Calculated properties

Within r²SCAN+rVV10, Lu(OH)2Cl (P21/m) is found to have an elastic constant (C11) of 126 GPa, an elastic constant (C12) of 50.2 GPa, an elastic constant (C13) of 22.2 GPa, an elastic constant (C22) of 168 GPa, an elastic constant (C23) of 40.2 GPa and an elastic constant (C33) of 99.4 GPa. Within SevenNet-l3i5 (machine-learned potential), TaMo2SiC4 (P3m1) (remark: doubtful: it relaxed to a cell whose proportions differ from the given one's by over 8%) is found to have a lowest optical phonon at the zone centre (negative if imaginary) of 25.48 cm⁻¹. Within DFT-r2SCAN, SnPb4TeS4 (No. 160) is found to have an energy of formation of -0.57 eV per atom. Mobile electrons in GaZnCuSe3 (No. 8) was studied in HSE06 + SOC, where its highest power factor over relaxation time (with a coefficient of at least 100 microvolt per K, 600 K) equals 3.8 ×10¹⁰ W/(m K² s) and its highest power factor over relaxation time (with a coefficient of at least 100 microvolt per K, 900 K) equals 10 ×10¹⁰ W/(m K² s). Sr3As4 (Fdd2) (at 300 K) was studied in r²SCAN+rVV10, where its lattice thermal conductivity equals 1.8 W/(m K), its isotopically pure lattice thermal conductivity equals 1.8 W/(m K), its lattice thermal conductivity in 100 nm grains equals 1.3 W/(m K), its lattice thermal diffusivity equals 1.3 mm²/s, its isochoric heat capacity equals 1.41 MJ/(m³ K) and its heat capacity weighted anharmonic linewidth percent of frequency equals 1.6. zincblende InP was studied in r²SCAN+rVV10 (remark: without LO-TO splitting), where its top optical phonon equals 300 cm⁻¹. When it is measured, the highest zone-centre phonon is 306.9 cm⁻¹ (zinc blende (B3), confocal micro-Raman). Within DFT-HSE06, holes in the valence band of TmTlS2 (No. 166) is found to have a Seebeck coefficient at 900 K (doping 1e+18 per cm³) of 519 μV/K, a Seebeck coefficient at 900 K (doping 1e+19 per cm³) of 323 μV/K and a Seebeck coefficient at 900 K (doping 1e+20 per cm³) of 147 μV/K. cubic ScPd3(110) deposited on hexagonal CaTa4O11(11-20) was studied in r²SCAN+rVV10 (remark: this method failed a lab check: work of separation), where its work of separation equals 1.75 J/m².